Q: What does r2SCAN give for InSn in P4/mmm, no. 123?
A: The volume is 27 Å³/atom.

Q: What does PBEsol give for SnAl₂C₂ in P3̄m1, no. 164?
A: The density of states within about 0.2 eV of the Fermi level is 0.232 states/eV per atom.

Q: What does VASP (PBEsol) give for GaAs, doped with 10^15.5 cm⁻³ Mg, grown at 550 °C with anion share 0.42?
A: The log10 of the holes per cm³ is 16.42 and the supersaturation is -0.623 eV.

Task: estimate the PET-OMAD, anharmonic (SCPH) (on a structure that the potential relaxed and DFT didn't) result for Cs₂RbNa₃As₂ in R3̄m, no. 166 (temperature: 300).
Answer: lowest static frequency in the superlattice at 300 K by SCPH in a learned potential -12 cm⁻¹, static frequency of the softest mode that doubles the cell at 300 K by SCPH in a learned potential -12 cm⁻¹, static frequency of the lowest optical mode at Γ, if it's polar, at 300 K by SCPH in a learned potential 27 cm⁻¹ and anharmonicity σ at 300 K by SCPH in a learned potential 0.42

Q: What does r2SCAN+rVV10 give for Na₂ZnI₄ in I4̄2m, no. 121?
A: The formation energy is -1.0 eV/atom.

Task: estimate the r2SCAN result for RbH₂IBr₂ in Cm, no. 8.
Answer: calculated band gap 5.0 eV

Task: estimate the r2SCAN result for rhombohedral LaAlO₃ in R3̄c, no. 167 (at 12 gigapascals).
Answer: change in volume -5.171 %

Q: What does r2SCAN give for CoBe5 in F-43m?
A: The density is 3.61 g/cm³, the energy above competing phases is 10 meV/atom, the cohesive energy is 4.10 eV/atom and the states at Fermi level is 0.42 per eV per atom.
As measured, CoBe5 (phase not stated) has a density of 3.446 g/cm³ (X-ray density).

Task: estimate the PBE0@PBE result for InAlN₂ in R3m, no. 160.
Answer: calculated band gap 2.5 eV
Measurements on Al0.5In0.5N (alloy, wurtzite, P63mc) find an optical gap of 2.56 eV (film, sputtered on sapphire, degenerate n-type 10^20-10^21 cm-3, Burstein-Moss shifted).

Task: estimate the PBE result for Na₂Hg₂O₂ICl in Pmma, no. 51.
Answer: volume 25 Å³/atom

Task: estimate the r2SCAN result for TaVC₂ in P6̄m2, no. 187.
Answer: resistivity times mean free path, ρλ (in the basal plane) 11.31 10⁻¹⁶ Ω m² and resistivity times mean free path, ρλ (along c) 5.794 10⁻¹⁶ Ω m²

Task: estimate the PBEsol result for fcc Pd (uniaxial ε_[001] = +2.4%, ε⊥ = 0).
Answer: resistivity times mean free path, ρλ (in the basal plane) 4.163 10⁻¹⁶ Ω m², resistivity times mean free path, ρλ (along c) 4.101 10⁻¹⁶ Ω m², energy relative to the unstrained cell 6.560 meV/atom and uniaxial stress, positive in tension 5.594 GPa

Task: estimate the AM05 result for antifluorite Li₂S in Fm3̄m, no. 225 (biaxial ε∥ = +1.2%, (111) plane).
Answer: hole mass (harmonic mean over directions) 0.727 m_e, energy relative to the unstrained cell 1.256 meV/atom and mean in-plane stress, positive in tension 1.061 GPa

Q: What does PBEsol give for B1 SrTe (at 4 gigapascals) (remark: without LO-TO splitting)?
A: The highest zone-center phonon is 143 cm-1.

Q: What does r2SCAN+rVV10 give for the Cs₂Pt₄AuP₂ (010) surface in Cmmm, no. 65 (alternative termination)?
A: The surface energy is 0.9 J/m2.

Q: What does r2SCAN+U give for ilmenite AgSbO₃ in R3̄, no. 148?
A: The magnetic moment is 0.0 μB/atom.

Q: What does a switching path (energies and Berry phases in r2SCAN+rVV10) give for K₂Ag₂SnTe₄ in Fmm2, no. 42?
A: The ideal switching field is 40.0 MV/cm.

Q: What does rev-vdW-DF2 give for an isolated sheet of TiSSe (bilayer, parallel stacking, S over Se)?
A: The density of states within about 0.2 eV of the Fermi level is 0.225 states/eV per atom and the binding energy of the two layers is 0.256 J/m².

Task: estimate the r2SCAN+rVV10 result for a neutral selenium vacancy (VSe) in YGaSe₂ in R3̄m, no. 166.
Answer: change of the net moment by a vacancy 0.00 μB

Task: estimate the r2SCAN result for YbNi₄B in P6/mmm, no. 191.
Answer: magnetic moment 0.0 μB/atom

Q: What does r2SCAN, static, by perturbation theory give for AgReO2F4 in P-421m?
A: The largest static d for like polarisations is 2.47 pm/V and the powder-averaged static d is 1.80 pm/V.

Task: estimate the r2SCAN result for K₂UTiO₆ in C2/m, no. 12.
Answer: formation energy -3.0 eV/atom

Task: estimate the r2SCAN+U result for CrF2 in Cmce.
Answer: density 3.65 g/cm³ and energy above competing phases 48 meV/atom
Experiment gives CrF2 (monoclinic, P21/c) a density of 3.79 g/cm³.

Q: What does PBE give for GaAl₂B₂N₅ in R3m, no. 160 (uniaxial [0001] strain of -3.6%)?
A: The static dielectric constant is 11.

Q: What does r2SCAN give for EuSn₂P₂ in P3̄m1, no. 164 (remark: the magnetic order is undecided)?
A: The largest atomic moment is 6.79 μB, the magnetisation is 0.00 T, the size of the spin polarisation at Fermi level is 0.0 % and the lead of parallel spins over the best other order is -1 meV per magnetic atom.

Task: estimate the RPBE result for AlB2-type ZrB₂ (at 5 gigapascals).
Answer: resistivity times mean free path, ρλ (along c) 23.70 10⁻¹⁶ Ω m²

Q: What does PW91 give for AlB2-type ScB2 in P6/mmm?
A: The volume is 10 Å³/atom.
Experiment gives it a volume of 10.08 Å³/atom (diffraction).

Q: What does r2SCAN give for Rb₂KMoF₆ in Fm3̄m, no. 225?
A: The density is 3.74 g/cm³, the energy above competing phases is 10 meV/atom and the cohesive energy is 4.23 eV/atom.
In experiments on it, the density is 3.92 g/cm³ (elpasolite, powder).

Task: estimate the r2SCAN result for BaZnGaSn2 in I4mm.
Answer: phonon-limited resistivity at 300 K along the best direction 10.09 μΩ cm, ratio of the highest to the lowest resistivity by direction 12.28, phonon-limited resistivity at 77 K by Ziman's formula in r2SCAN 3.04 μΩ cm, rise of the phonon-limited resistivity with temperature at 300 K in r2SCAN 0.344 % per K, Drude lifetime of the electrons at 300 K in r2SCAN 10.8 fs and plasma energy in r2SCAN 5.57 eV

Task: estimate the LDA result for half-Heusler TiCoSb in F4̄3m, no. 216.
Answer: electron effective mass 2.12 m_e

Task: estimate the PBEsol result for beta-cristobalite SiO₂ in I4̄2d, no. 122.
Answer: formation energy -2.8 eV/atom
Experiment gives SiO2 (phase not stated) a formation enthalpy of -911 kJ/mol, or -3.15 eV/atom.

Task: estimate the r2SCAN+rVV10 result for an isolated sheet of As in Cmce, no. 64 (1L).
Answer: surface ionization energy 4.9 eV